{"formula": "ZrPt2P2", "sg": "P-3m1", "xc": "r²SCAN", "D_calc [g/cm^3]": 10.89, "energy above the lowest-energy combination of other phases [meV per atom]": 191, "cohesive energy of the solid [eV/atom]": 5.65, "total density of states (TDOS) at EF [per eV per atom]": 0.44}
{"formula": "(100) AgAl surface", "sg": "P2/m, monoclinic", "case": "3.7 Å film", "xc": "PBEsol+D3(BJ)", "remark": "doubtful: it includes the strain energy of another functional's geometry", "surface energy γ [J m⁻²]": 1.56}
{"formula": "Ga3As2Sb", "sg": "I-4m2, tetragonal", "xc": "PET-OMAD-S (machine-learned potential)", "mean atomic volume [Å^3/atom]": 24.6}
{"formula": "ordered LiCuSe0.5Te0.5", "sg": "P4mm, tetragonal", "case": "point defect Bi_Te, 1 in 4", "xc": "PET-OMAD-S (machine-learned potential)", "energy of substitution [eV]": 1.28}
{"formula": "Nd4CdS5F4", "sg": "P4/nmm", "xc": "GGA-PBEsol", "ΔHf [eV/atom]": -2.68}
{"formula": "rhombohedral BaTiO3", "sg": "R3m", "case": "+1% biaxial strain in the (0001) plane", "xc": "r²SCAN", "E_strained − E_unstrained [meV per atom]": 2.238, "average in-plane normal stress (+ tensile, − compressive) [GPa]": 3.116}
{"formula": "Mo2V2Se3Te5", "sg": "Pm", "case": "sheet, 1 layer", "xc": "PBE+D3(BJ)", "cleavage energy [J m⁻²]": 0.71}
{"formula": "hexagonal close-packed Lu", "xc": "r²SCAN", "phonon-limited basal-plane resistivity at 300 K [μΩ·cm]": 73.20, "e-ph resistivity at 300 K (I ∥ c) [μΩ·cm]": 31.89, "total EPC strength λ": 0.656, "electronic mean free path at T = 300 K [nm]": 2.293, "experiment": "resistivity 76.6 μΩ cm (in the basal plane, 295 K, handbook value), resistivity 34.7 μΩ cm (along c, 295 K, handbook value), electron–phonon coupling constant 0.31"}
{"formula": "K2Ge4O9", "sg": "P63/m, hexagonal", "xc": "G0W0 with the Bethe-Salpeter equation (from r2SCAN)", "remark": "estimated for the indirect exciton, with the direct one at 5.51 eV", "calculated optical band gap (G0W0-BSE) [eV]": 5.30}
{"formula": "Pb7Br2Cl12", "sg": "P-6", "xc": "r2SCAN+rVV10", "ΔHf [eV/atom]": -1.37}
{"formula": "LiPbBrF2", "sg": "P4mm, tetragonal", "xc": "HSE", "calculated Eg^dir [eV]": 5.15}
{"formula": "ordered NaMg0.25Zn0.75As", "sg": "I-42m, tetragonal", "xc": "PET-OMAD-S (machine-learned potential)", "bulk modulus B0 [GPa]": 37}
{"formula": "LiCl", "sg": "P63/mmc, hexagonal", "xc": "r²SCAN", "ΔHf [eV/atom]": -2.05, "experiment": "LiCl (Fm-3m): formation enthalpy -409 kJ/mol (298 K, thermochemical tables)"}
{"formula": "Li3RhH4", "sg": "I4/mmm, tetragonal", "xc": "r²SCAN", "mean atomic volume [Å^3/atom]": 7.6}
{"formula": "Cs4UO5", "sg": "I4/m", "xc": "r²SCAN", "D_calc [g/cm^3]": 5.41, "energy above the lowest-energy combination of other phases [meV per atom]": -25, "cohesive energy of the solid [eV/atom]": 4.65}
{"formula": "Cs2TaTlPo4", "sg": "I-42m", "xc": "r2SCAN+rVV10", "G [GPa]": 5, "Young's modulus E [GPa]": 14}